Simulation summary

Task: estimate the PBE+D3(BJ) result for a two-dimensional crystal of ordered SnSe$_{0.75}$S$_{1.25}$ (space group Cm, monoclinic) (2-layer).
Answer: cleaving energy 0.36 J m⁻²

Q: What does PBEsol+DMFT at 600 K give for Li2 O3 Tc1 (space group C2/m, monoclinic) (double counting: following, kelvin: 600)?
A: The share of the density of states projected onto magnetic ions at the poorer gap edge in dynamical mean-field theory (0 if there is no gap or a wide band sets it) is 0.0 %.

Q: What does DFT-r2SCAN give for B2 Mo1 Sc1 (space group Pnma, orthorhombic)?
A: The calculated energy band gap is 0.00 eV.

Task: estimate the DFT-r2SCAN result for In1 Os2 Zn2 (space group I4/mmm, tetragonal).
Answer: D$_{calc}$ 13.98 g/cm³, cohesive energy of the solid 3.94 eV atom⁻¹ and density of states at the Fermi energy 0.59 per eV per atom

Q: What does DFT-r2SCAN give for Li4(BH4)Cl3 (space group Cc)?
A: The largest shear piezoelectric strain constant is 29.4 pC/N and the highest piezoelectric coupling k² for thickness-shear vibration is 12.1 %.

Task: estimate the r2SCAN+rVV10 result for Cl3 K2 Na1 (space group P$\bar{3}$m1, trigonal).
Answer: formation energy -2.23 eV atom⁻¹

Task: estimate the r2SCAN+U+rVV10 result for Cl4 Fe1 Na1 (space group Cmc2$_{1}$, orthorhombic).
Answer: formation energy -1.32 eV atom⁻¹

Task: estimate the revPBE result for B3 AlAs.
Answer: hole effective mass (harmonic mean over directions) 0.240 m0

Q: What does DFT-PBE give for the rocksalt ThN(100) surface (space group Fm$\bar{3}$m, cubic)?
A: The surface energy per unit area is 1.15 J m⁻².

Q: What does DFT-PBE give for Nb (space group Im$\bar{3}$m, cubic)?
A: The incompressibility is 171 GPa.
When it is measured, the bulk modulus is 171 GPa (isothermal, diamond anvil cell XRD).

Task: estimate the r2SCAN+U+rVV10 result for Cr1 I3 Rb1 (space group P$\bar{1}$, triclinic).
Answer: total magnetic moment per atom 0.00 μB/atom

Task: estimate the BLYP result for spinel CoRh$_{2}$O$_{4}$ ((001)-plane biaxial strain: +2%).
Answer: highest spin moment of any atom 2.242 μ_B
In experiments on unstrained CoRh2O4 (cubic spinel, Fd-3m), the ordered moment is 3.11 μB (for Co, 4 K, neutron powder diffraction).